At the GFN1-xTB (tight binding) level, hexagonal BN [P-6m2] shows a volume of 9.3 Å³/atom. In experiments on BN (F-43m), the volume is 5.91 Å³/atom (diffraction).

At the r2SCAN level, rhombohedral PbRh3KS2 [R-3m] shows a density of 6.45 g/cm³, an energy above competing phases of 139 meV/atom, a cohesive energy of 4.15 eV/atom and a states at Fermi level of 0.62 per eV per atom.

According to PET-OMAD-S (machine-learned potential), rhombohedral HfTiCN [R-3m] (+2% uniaxial strain along [11-20]) has an energy relative to the unstrained cell of 4.983 meV/atom and a uniaxial stress, positive in tension of 7.449 GPa.

At the PBE level, LaZrRe4 [P-3m1] shows a density of 14.37 g/cm³, an energy above competing phases of 115 meV/atom, a cohesive energy of 7.06 eV/atom and a states at Fermi level of 1.02 per eV per atom.

According to r2SCAN, MgNi6ZnN2 [Fm-3m] has a density of 7.40 g/cm³, an energy above competing phases of 58 meV/atom, a cohesive energy of 4.25 eV/atom and a states at Fermi level of 0.52 per eV per atom.

According to PBEsol, hexagonal Lu [P63/mmc] (at 1.5 GPa) has a change in volume of -2.775 %.

At the HSE06 level, Cs2Pb2S3 [Cm] shows a computed least direct gap of 2.73 eV.

According to r2SCAN+rVV10, trigonal Ba2P [P-3m1] has a density of 3.37 g/cm³, an energy above competing phases of 38 meV/atom, a cohesive energy of 3.69 eV/atom and a states at Fermi level of 0.47 per eV per atom.

According to r2SCAN, cubic TlCe3N [Pm-3m] has a volume of 25.0 Å³/atom.

At the r2SCAN+rVV10 level, TlLaSe4 [P4/nbm] shows a formation energy of -1.12 eV/atom.

According to r2SCAN+rVV10, tetragonal Sn2TlI5 [I4/mcm] has an electron effective mass of 0.33 m_e.

According to r2SCANh, trigonal Ra2TeF2 [P-3m1] has a computed least direct gap of 2.77 eV, a density of 6.50 g/cm³ and an energy above competing phases of 86 meV/atom.

At the r2SCAN level, rhombohedral RhGdF6 [R-3] shows a formation energy of -3.03 eV/atom.

At the r2SCAN+rVV10, from the optical spectrum level, orthorhombic Nb2NaS4 [Pmm2] shows a plasma energy of the free electrons of 2.07 eV.

At the r2SCAN level, cubic CoMnTi2 [Fm-3m] (no spin) shows a bulk modulus of 199 GPa.

At the PBEsol level, tetragonal Al2TiSi [I4/mmm] shows a volume of 14.7 Å³/atom.

According to HSEsol, hexagonal HfBaTe3 [P63mc] has a density of 6.80 g/cm³ and an energy above competing phases of 84 meV/atom.

According to r2SCAN, purple plague (AuAl2) [Fm-3m] (+2% biaxial strain in the (001) plane, other dimensions held) has a resistivity times mean free path, ρλ (in the basal plane) of 10.22 10⁻¹⁶ Ω m², a resistivity times mean free path, ρλ (along c) of 10.85 10⁻¹⁶ Ω m², an energy relative to the unstrained cell of 10.95 meV/atom and a mean in-plane stress, positive in tension of 4.607 GPa.

According to r2SCAN, monoclinic Fe2MnSiN4 [C2] has a density of 4.84 g/cm³, an energy above competing phases of 16 meV/atom and a cohesive energy of 5.12 eV/atom.

At the PET-OMat, harmonic (on a structure that the potential relaxed and DFT didn't) level, Bi4Ni5S4 [Fmm2] shows a lowest optical phonon at Γ (negative if imaginary) by a learned potential of 37 cm⁻¹, a highest phonon at Γ without the LO shift by a learned potential of 385 cm⁻¹, a lowest phonon among the waves that double the cell (negative if imaginary) by a learned potential of 27 cm⁻¹, a most imaginary phonon (negative, or 0 if there is none) by a learned potential of 0 cm⁻¹, a top of the phonon spectrum by a learned potential of 386 cm⁻¹ and a mean phonon frequency by a learned potential of 154 cm⁻¹.

At the vdW-DF-cx level, tetragonal Ga2MgGeN4 [I-4] shows a volume of 11.9 Å³/atom.

According to r2SCAN, Hf(SeO3)2 [P21/c] has a volume of 15.7 Å³/atom.

At the PBE+D3(BJ) level, a sheet of Sb4SeTe5 [P2/m] (2 layers) (remark: doubtful) shows a cleavage energy of 0.44 J/m2.

At the r2SCAN+rVV10 level, matlockite-type CaClF shows a formation energy of -3.60 eV/atom.

At the HSE06 level, ilmenite AgSbO3 [R-3] shows a volume of 14.0 Å³/atom. Experimentally, AgSbO3 (Fd-3m) has a volume of 13.44 Å³/atom (298 K, diffraction).

At the r2SCAN+rVV10 level, triclinic TiCl3 [P-1] shows a density of 2.50 g/cm³, an energy above competing phases of 110 meV/atom and a cohesive energy of 4.09 eV/atom. In the lab, TiCl3 (hexagonal) shows a density of 2.64 g/cm³ (298 K). In the lab, TiCl3 (phase not stated) shows a cohesive energy of 3.93 eV per atom (heats of formation).

At the r2SCAN level, monoclinic PtNi2P6 [P21] shows a density of 6.39 g/cm³, an energy above competing phases of 43 meV/atom, a cohesive energy of 4.43 eV/atom and a states at Fermi level of 0.04 per eV per atom.

At the PBEsol with the coupling to phonons level, orthorhombic ZrGe3 [Cmcm] shows a Sommerfeld coefficient γ of 3.64 mJ/(mol K²).

At the r2SCAN level, a neutral v_Li center (site 1 of 2) in triclinic WMoCuLi2O8 [P1] (26-atom cell, from the pure elements) shows a formation energy of 4.98 eV.

According to r2SCAN, tetragonal Al4Zn5V3 [I4/mmm] has a shear modulus of 87 GPa and a Young's modulus of 211 GPa.

At the r2SCAN+rVV10 level, Ba2MgCl6 [P-62m] shows a static dielectric constant of 19.7.

At the r2SCAN level, orthorhombic IrLaSi2 [Cmcm] shows a spin polarisation of the current, negative for the minority spin of 0.0 %.